Calculated properties

HCFC-31 (CH2ClF) (P21) was studied in rev-vdW-DF2, where its E_form equals -0.6 eV per atom. Within r2SCAN+rVV10, RbAg3Te2 (C2/m) is found to have a m_e* of 0.18 m_e. Within hybrid DFT (HSE06), HgP4 (P2/m) is found to have a calculated VBM–CBM gap of 0.1 eV. V2O5 (Imm2) was studied in DFT (r2SCAN) (remark: without LO-TO splitting), where its highest optical phonon frequency at Γ equals 1013 cm^-1. As measured, V2O5 (Pmmn) has a highest zone-centre phonon of 992 cm⁻¹ (Raman spectroscopy). Lu3GaZr2F20 (Pmn21) was studied in DFT (r2SCAN), where its high-frequency dielectric constant equals 2.07, its min. optical phonon freq. (Γ point) equals 25 cm^-1 and its highest zone-centre vibrational frequency including the LO shift equals 637 cm^-1. Ag2ZnGe (F-43m) (on the lattice of Li2ZnGe) was studied in DFT (PBEsol), where its average distance from each atom to its closest neighbor equals 2.630 Å and its mean bond length between the Ag site and its 8 nearest neighbours equals 2.630 Å. SiTiC (Cmmm) was studied in DFT (PBEsol), where its electronic DOS in a window of about ±0.2 eV centered on the Fermi energy equals 0.527 states/eV per atom, its Voigt–Reuss–Hill shear modulus equals 38.72 GPa, its VRH Young's modulus equals 108.4 GPa, its direction-averaged Drude plasma frequency equals 5.121 eV, its directionally averaged resistivity–mean free path product equals 9.116 10⁻¹⁶ Ω m² and its polycrystalline Poisson's ratio ν (Hill average) equals 0.400. Within PET-MAD-S 1.6 (machine-learned potential), LiF (Fm-3m) is found to have a directionally averaged lattice thermal conductivity κ_L at 300 K of 14.05 W/mK and an isotopically pure lattice thermal conductivity κ_pure at 300 K, averaged over x, y and z of 14.14 W/mK. As measured, it has a thermal conductivity of 0.113 W/(cm K) (single crystal, at 273 or 293 K). Within DFT (r2SCAN), Ba2CuIrO6 (I4/mmm) is found to have an E_form of -1.8 eV per atom. Within DFT (PBE), sodium hydrogen difluoride (NaHF2) (I4/m) (no spin) is found to have a calculated direct band gap of 6.44 eV. Within DFT (PBEsol), PbGeSeTe (R3m) (remark: without LO-TO splitting) is found to have a highest optical phonon frequency at Γ of 153 cm^-1. Cs2TlAgCl6 (Fm-3m) was studied in r2SCAN+rVV10, where its E_form equals -1.6 eV per atom. double perovskite Cs2NaScF6 was studied in r2SCAN+rVV10, where its calculated VBM–CBM gap equals 7.7 eV. ilmenite-type lithium metaarsenate was studied in hybrid DFT (HSE06), where its E_form equals -1.6 eV per atom. A freestanding sheet of tetragonal tin monoxide (3 layers) was studied in r2SCAN+D3(BJ), where its energy of cleavage equals 0.5 J m⁻². Within DFT (r2SCAN), HgCd3Se4 (C2/m) is found to have a high-frequency dielectric constant of 7.79.